Calculated properties

HISS predicts that a (1 1 0) slab of Ge1 O2 [C2/m, monoclinic] (11.3-Å-thick slab) has a calculated band gap E_g of 4.54 eV. In experiments on bulk Ge1 O2 (rutile, P42/mnm), the band gap is 4.68 eV (10 K, optical absorption).
HSE06 hybrid DFT gives Ag1 Rh1 S2 [P63/mmc, hexagonal] a calculated band gap E_g of 1.63 eV.
HSE06 hybrid DFT predicts that Br4 In1 K3 [I4/mmm, tetragonal] has a calculated band gap E_g of 2.98 eV.
HSE06 hybrid DFT predicts that Mn3 Nd2 S12 Sb4 [P-1, triclinic] (remark: 4f levels left out) has a calculated band gap E_g of 1.74 eV.
HSE06 hybrid DFT predicts that a (1 0 0) slab of S5 Te1 Zn6 [C2, monoclinic] (11.6-Å-thick slab) has a calculated band gap E_g of 2.92 eV.
r²SCAN0 predicts that Ge1 Si1 [P3m1, trigonal] has a calculated band gap E_g of 1.75 eV. In the lab, Si0.5Ge0.5 (alloy, amorphous) shows an optical gap of 1.43 eV (film, hydrogenated a-Si,Ge:H, about 50 at.% Ge, magnetron sputtered, Tauc plot).
HSE06 hybrid DFT predicts that F1 O4 P1 V1 [P-1, triclinic] has a calculated band gap E_g of 2.45 eV.
HSE06 hybrid DFT predicts that Y4Co3Pt [P4/mmm] has a calculated band gap E_g of 0.00 eV.
r2SCAN meta-GGA predicts that F6 Hg1 Rb2 Zn1 [Fm-3m, cubic] has a calculated band gap E_g of 2.23 eV.
HSE06 hybrid DFT predicts that SrCa8Sb6 [R-3] has a calculated band gap E_g of 1.53 eV.
r2SCAN meta-GGA gives Ba1 Fe4 O7 [Pmmn, orthorhombic] a calculated band gap E_g of 1.43 eV.
HSE06 hybrid DFT predicts that Am2 Mn2 O7 [Fd-3m, cubic] has a calculated band gap E_g of 0.00 eV.
HSE06 hybrid DFT gives Al1 Ir1 Li1 Ta1 [F-43m, cubic] a calculated band gap E_g of 1.06 eV.
revPBE+D3 predicts that inverse spinel CuFe2O4 [Imma] (remark: D3 may have made this false) has a calculated band gap E_g of 0.00 eV.
PBE0 predicts that Cr1 Cu1 O2 [R-3m, rhombohedral] has a calculated band gap E_g of 4.05 eV. In experiments on it, the band gap is 3.2 eV.
HSE06 hybrid DFT predicts that Cu1 I1 P4 Se3 [Cmce, orthorhombic] has a calculated band gap E_g of 1.83 eV.
r²SCAN+rVV10 predicts that Cu1 Te1 Tl1 [P4/nmm, tetragonal] has a calculated band gap E_g of 0.00 eV.
HSEsol gives a (11-20) slab of C1 Mg1 N2 [P63/mmc, hexagonal] (6.5-Å-thick slab) a calculated band gap E_g of 4.61 eV.
r2SCAN meta-GGA predicts that Ba7In13 [P-3m1] has a calculated band gap E_g of 0.00 eV.
HSE06 hybrid DFT predicts that O1 Sr1 Te1 Zn1 [Pnma, orthorhombic] has a calculated band gap E_g of 2.83 eV.
r2SCAN meta-GGA predicts that CrMn4Ga [C2/m] has a calculated band gap E_g of 0.00 eV.
rVV10 gives a (0001) slab of Al1 Co2 Ge2 (around 9 Å in thickness, indices relative to the ordered structure's axes, outermost Ge exchanged for Ga) a calculated band gap E_g of 0.00 eV.
HSE06 hybrid DFT predicts that Cl3 In1 Sn1 [R3c, rhombohedral] has a calculated band gap E_g of 3.70 eV.
HSE06 hybrid DFT gives Sn8Ge15VO48 [P1] a calculated band gap E_g of 2.19 eV.